Simulation summary

Mg₂Zn₂Se₃Te (C2) by HSE06 → calculated VBM–CBM gap 2.73 eV
Rb₂ScUSe₄ (P2/m) by r2SCAN+rVV10 → calculated VBM–CBM gap 0.00 eV
CoF2·2H2O (P-1) by HSE06 → calculated VBM–CBM gap 5.09 eV
BaAl₂O₄ (Ama2) by HSE06 → calculated VBM–CBM gap 5.59 eV [expt.: BaAl2O4 (P63): band gap 5.8 eV (approximate)]
NbCo₄Al (F4̄3m), -0.75% strain applied along the [001] axis by PBEsol → calculated VBM–CBM gap 0.00 eV
zinc-blende CoN by PBEsol → calculated VBM–CBM gap 0.00 eV
LaFeCoGe₂ (I4̄m2) by r2SCAN → calculated VBM–CBM gap 0.00 eV
Ta2SnO6 (C2/c), -1.5% biaxial strain in the (010) plane by HSE06 → calculated VBM–CBM gap 3.02 eV
ZrOSe (P4/nmm) by HSE06 → calculated VBM–CBM gap 1.39 eV
Co₃Pt₆Cu₂Ni (C2/m) by HSE12 → calculated VBM–CBM gap 0.00 eV
B8 BaO by DD-r2SCANH → calculated VBM–CBM gap 4.54 eV [expt.: BaO (Fm-3m): band gap 3.95 eV]
AlB₃N₄ (P4̄m2), +1.5% strain applied along the [110] axis by evGW0@r2SCAN → calculated VBM–CBM gap 4.92 eV